Crystal	Symmetry	System	Method	Remark	Result	observed
U$_{2}$FeS$_{5}$	C2/c	-	r2SCAN meta-GGA	-	formation energy per atom -1.51 eV per atom	-
CoCaN	P4$_{2}$/mmc	double counting: fixed, bands: r2scan, kelvin: 600	r²SCAN+DMFT at 600 K with a fixed double counting	-	smaller of the magnetic-ion shares of the valence and conduction band edge states in DMFT, taken as 0 when no gap exists or a wide band sets it 0.00 %	-
WAl$_{2}$O$_{6}$	P$\bar{3}$1m	mobile holes (h⁺)	r²SCAN+SOC	-	Seebeck coefficient at 600 K and a carrier concentration of 1e+18 cm⁻³ 664 μV K⁻¹; Seebeck coefficient at 600 K and a carrier concentration of 1e+19 cm⁻³ 466 μV K⁻¹; Seebeck coefficient at 600 K and a carrier concentration of 1e+20 cm⁻³ 279 μV K⁻¹; Seebeck coefficient at 600 K and a carrier concentration of 1e+21 cm⁻³ 143 μV K⁻¹	-
GaCuOS	P2$_{1}$/c	mobile holes (h⁺)	r²SCAN+SOC	The undoped crystal's own electrons and holes change the coefficient by 10 μV/K or more up to 10¹⁹ per cm³ at 600 K and up to 10²⁰ at 900 K, and the second set's often at heavier doping and lower temperature too. Those values, of which some even have their sign reversed, hang on the gap, and on giving electrons and holes the same relaxation time. r2SCAN usually makes a gap too narrow. HSE06 gives these bands a gap of 1.33 eV	peak τ-scaled power factor σS²/τ at 300 K 22 ×10¹⁰ W/(m K² s); peak τ-scaled power factor σS²/τ at 600 K 42 ×10¹⁰ W/(m K² s); peak τ-scaled power factor σS²/τ at 900 K 52 ×10¹⁰ W/(m K² s)	-
AuBa$_{2}$O$_{2}$Br	R$\bar{3}$m	-	BLYP	without LO-TO splitting	maximum zone-center phonon frequency (no LO-TO splitting) 531 cm^-1	-
Pt$_{4}$CaNa	F$\bar{4}$3m	-	r2SCAN meta-GGA	-	bulk modulus 145 GPa	-
Ga$_{3}$Sr$_{5}$	I4/mcm	-	r2SCAN meta-GGA	-	volume 35.4 Å^3/atom	-
PdNi$_{3}$La$_{2}$Si$_{4}$	P$\bar{4}$m2	-	r2SCAN meta-GGA	-	first-neighbor distance r(Ni–Si) 2.36 Å; first-neighbor distance r(Pd–Si) 2.43 Å; first-neighbor distance r(La–Si) 3.14 Å	-
Rh$_{5}$Sc$_{2}$Sb	Pbam	-	r2SCAN meta-GGA	-	magnitude of the Sb quadrupole coupling constant 84.5 MHz; highest-frequency Sb NQR line 22.9 MHz	-
Y2MoO6	C2/c	holes	HSE06+SOC	-	peak τ-scaled power factor σS²/τ at 300 K 9.1 ×10¹⁰ W/(m K² s); peak τ-scaled power factor σS²/τ at 600 K 12 ×10¹⁰ W/(m K² s); peak τ-scaled power factor σS²/τ at 900 K 15 ×10¹⁰ W/(m K² s)	-
SnCrSr$_{2}$O$_{6}$	P4/mmm	-	r²SCAN+U	-	average electron effective mass 21.00 m0	-
HfCu$_{2}$BaSe$_{4}$	I222	-	r²SCAN+rVV10	-	magnitude of the Cu quadrupole coupling constant 38.5 MHz; highest-frequency Cu NQR line 19.3 MHz; main component V$_{zz}$ of the EFG tensor at Hf 6.25 ×10²¹ V/m²; asymmetry parameter of the electric field gradient at Hf 0.88; magnitude of the Hf quadrupole coupling constant 510 MHz; highest-frequency Hf NQR line 100 MHz	-
C$_{20}$H$_{14}$CuO$_{10}$	P$\bar{1}$	-	HSE06 hybrid DFT	-	calculated E$_{g}$^dir 3.45 eV	-
YMgAlGe2	P3m1	-	r2SCAN meta-GGA	metallic, and in good metals electrons carry most of the heat	electronic heat conductivity λ$_{e}$ at 300 K by the Wiedemann–Franz–Lorenz law 12 W m-1 K-1; bulk-to-shear modulus ratio 1.38; longitudinal wave velocity 5.70 km s⁻¹; transverse sound velocity 3.46 km s⁻¹; mean sound velocity v$_{m}$ 3.82 km s⁻¹; T$_{D}$ 408 K; theoretical minimum κ$_{L}$ 0.90 W m-1 K-1	-
FeMnGe	P$\bar{3}$m1	-	r2SCAN meta-GGA	-	orbital-resolved DOS at E$_{F}$ for Mn 3d (eV⁻¹ per Mn atom) 0.52; orbital-resolved DOS at E$_{F}$ for Fe 3d (eV⁻¹ per Fe atom) 0.80; orbital-resolved DOS at E$_{F}$ for Ge 4s (eV⁻¹ per Ge atom) 0.036; orbital-resolved DOS at E$_{F}$ for Ge 4p (eV⁻¹ per Ge atom) 0.21	-
cadmium germanium nitride	I$\bar{4}$2d	-	r2SCAN meta-GGA	-	volume 13.1 Å^3/atom	-
In$_{2}$PdLa$_{8}$	Immm	-	r2SCAN meta-GGA	-	average Bader charge of La 0.69 e; average Bader charge of Pd -2.03 e; average Bader charge of In -1.75 e	-
zinc-blende magnesium telluride	-	-	HSE06 hybrid DFT	-	calculated E$_{g}$^dir 3.28 eV; calculated band gap in the presence of spin-orbit coupling 2.99 eV; mass density 3.73 g/cc; decomposition energy (negative if stable) -505 meV atom⁻¹	band gap = 3.6 eV, band gap = 3.4 eV (zincblende, direct, low temperature); MgTe (wurtzite, P63mc): density = 3.85 g/cm³
Mo$_{2}$W$_{5}$Ta$_{5}$	C2/m	-	r2SCAN meta-GGA	-	CIE 1976 lightness 78; colour parameter a* 2; b* 2; chroma (C*$_{ab}$) 3	-
cubic BaNbO$_{3}$ (110)/hexagonal Hf$_{5}$Al$_{3}$N (10$\bar{1}$0) junction	-	-	r²SCAN+rVV10	-	work of separation per unit area 1.93 J/m^2; d$_{min}$ (film–substrate) 1.88 Å; Φ(BaNbO$_{3}$) − Φ(Hf$_{5}$Al$_{3}$N) -1.47 eV	-
calcite-type nickel carbonate	-	-	BEEF-vdW	-	formation energy per atom -1.12 eV per atom	formation enthalpy = -162.5 kcal/mol (298 K)
Al$_{5}$Ag$_{3}$	P2/m	-	r²SCAN+SOC	-	volume 16.4 Å^3/atom	-
CrBa$_{3}$N$_{3}$	Cmcm	-	r2SCAN meta-GGA	-	formation energy per atom -0.82 eV per atom	-
Be$_{2}$MgAs$_{2}$	P$\bar{3}$m1	mobile holes (h⁺)	r²SCAN+SOC	The undoped crystal's own electrons and holes change the coefficient by 10 μV/K or more up to 10¹⁸ per cm³ at 900 K, and the second set's often at heavier doping and lower temperature too. Those values hang on the gap, and on giving electrons and holes the same relaxation time. r2SCAN usually makes a gap too narrow. HSE06 gives these bands a gap of 0.84 eV	Seebeck coefficient at 900 K and a carrier concentration of 1e+18 cm⁻³ 319 μV K⁻¹; Seebeck coefficient at 900 K and a carrier concentration of 1e+19 cm⁻³ 400 μV K⁻¹; Seebeck coefficient at 900 K and a carrier concentration of 1e+20 cm⁻³ 226 μV K⁻¹; Seebeck coefficient at 900 K and a carrier concentration of 1e+21 cm⁻³ 94 μV K⁻¹	-
RhAs	Pnma	-	r2SCAN meta-GGA	-	bulk modulus 172 GPa	-
C$_{16}$H$_{15}$N	P2$_{1}$	-	r²SCAN+rVV10	-	average electron effective mass 2.30 m0	-
marcasite iron ditelluride	Pnnm	-	r2SCAN meta-GGA	-	net magnetic moment μ 0.00 μB/atom	-
Sr$_{2}$PtO$_{8}$H$_{8}$	P2$_{1}$/c	-	HSE06 hybrid DFT	-	volume 9.6 Å^3/atom	-
VCd$_{3}$Cl$_{8}$	R$\bar{3}$m	-	r²SCAN+U+rVV10	-	layer height h from lowest to highest nucleus 2.92 Å; layer strain upon isolation from the bulk -0.2 %; interlayer spacing in the crystal 5.80 Å; closest interlayer contact distance 3.62 Å	-
SnCd$_{2}$La$_{5}$	I4/mcm	-1.2% biaxial strain in the (001) plane	PET-OMat-S (machine-learned potential)	-	E$_{strained}$ − E$_{unstrained}$ 1.127 meV atom⁻¹; mean biaxial stress (tension positive) -0.440 GPa	-
LaAcAs2 (lanthanum actinium arsenide)	#166	-	r²SCAN+rVV10	-	average electron effective mass 0.17 m0	-
NiCoFe$_{14}$	Cmmm	-	r2SCAN meta-GGA	-	orbital-resolved DOS at E$_{F}$ for Fe 3d (eV⁻¹ per Fe atom) 0.49; orbital-resolved DOS at E$_{F}$ for Co 3d (eV⁻¹ per Co atom) 0.15; orbital-resolved DOS at E$_{F}$ for Ni 3d (eV⁻¹ per Ni atom) 0.15	-